Simulation summary

Al3Ca3CuGe2 (P-62m) / PBEsol / energy of formation -0.51 eV per atom
TaFe2Al5 (I4/mmm) / r2SCAN / plasma frequency 1.95 eV / rms Fermi velocity 2.44 ×10⁵ m/s / resistivity times mean free path 35.8 ×10⁻¹⁶ Ω m² / lowest plasma frequency 1.82 eV / highest plasma frequency 2.01 eV / resistivity times mean free path along best axis 33.5 ×10⁻¹⁶ Ω m²
Br2Cl4Cs2Hf (I4/mmm) / TM / energy of formation -2.10 eV per atom
ordered In0.5Ga0.25Al0.25Sb (Pm) / TASK / mean electron mass 0.06 electron masses
As3B2Ga4Sb3 (P3m1) / PET-OMat-S (machine-learned potential) / energy of formation 0.18 eV per atom
AgF4Na2 (P2_1/c) / r2SCAN / electron mass (at 28° from [101]) 9.6 m_e
Ni5Ge3 (100)/ZrRu (100) interface / r²SCAN+rVV10 / work of separation 4.43 J/m² / shortest distance across 2.53 Å / contact potential 0.63 eV
Al2Fe5W (I4/mmm) / r2SCAN / volume 12.7 Å³ per atom
Pd3Al (Pm-3m), (111) surface / r2SCAN / surface energy 1.42 J/m²
CdPd2Zr (Fm-3m) / PET-OMAD-S (machine-learned potential) / volume 17.1 Å³ per atom
alpha-Ga4GeO8 / GW (G₀W₀@r²SCAN) / calculated least direct gap 5.02 eV / quasiparticle weight at valence top 0.78 / quasiparticle weight at conduction bottom 0.84 / calculated band gap with spin-orbit coupling 4.99 eV / calculated least direct gap with spin-orbit coupling 5.02 eV
gamma-H4NBr (P4/nmm) / HSE06+BSE / binding energy of the lowest direct exciton 0.573 eV / energy of the lowest bright exciton 5.104 eV / refractive index at 589 nm with excitons 1.863 [measured: H4NBr (Pm-3m): refractive index 1.71 (at 589 nm, grain immersion in white light)]
GaMnPdRu (F-43m) / r2SCAN / largest spin moment within a sphere 3.84 μB
Mg2Y3Zr2 (Cmmm) / r2SCAN / quadrupole coupling size (Zr) 26.2 MHz / highest NQR line (Zr) 7.48 MHz
BeHg4Se5 (I-4), (210)-oriented surface, against: water / HSE06, as a correction to r²SCAN+rVV10 / surface ionisation energy by HSE06 5.86 eV / surface electron affinity by HSE06 5.25 eV
Co3Fe3Ni2 (P2/c), 2 + 2 superlattice / PBEsol / mean distance from Co to its 12 nearest neighbours 2.471 Å / mean distance from Fe to its 12 nearest neighbours 2.478 Å
ordered Hg0.5Cd0.5Te (I-42d) / r²SCAN+rVV10 and r²SCAN / largest longitudinal e 0.09 C/m² / largest longitudinal d 2.4 pC/N / largest shear d 4.2 pC/N / size of hydrostatic d 0.0 pC/N / largest longitudinal g 16.5 mV m/N / largest thickness coupling k2 0.1 %
F4O4Pd2RaSr3 (P4mm) / r2SCAN / states at the Fermi level 0.23 per eV per atom
FeMo2V3 (P4/mmm) / r2SCAN / absorption of a small sphere in water (400 to 700 nm) 10 μm²/μm³ / absorption of a small sphere in water (700 to 1350 nm) 3.4 μm²/μm³
InNi2Sr (Pmma) / r2SCAN / bulk modulus 58 GPa
CoNi2Cu (R-3m) / r2SCAN / field gradient Vzz (Co) 2.89 ×10²¹ V/m² / field gradient's asymmetry (Co) 0.00 / quadrupole coupling size (Co) 29.4 MHz / highest NQR line (Co) 6.30 MHz / field gradient Vzz (Ni) -0.20 ×10²¹ V/m² / field gradient's asymmetry (Ni) 0.00
C9H9NO2S (P-1) / r²SCAN+rVV10 / electron mass (at 4° from a) 2.0 m_e / electron mass (at 2° from c) 13 m_e
HgF (I4/mmm) / r²SCAN+rVV10 / bulk modulus 56 GPa
CaLa (R-3m), no spin / r2SCAN / density 3.73 g/cm³ / cohesive energy 2.92 eV/atom / states at Fermi level 1.98 per eV per atom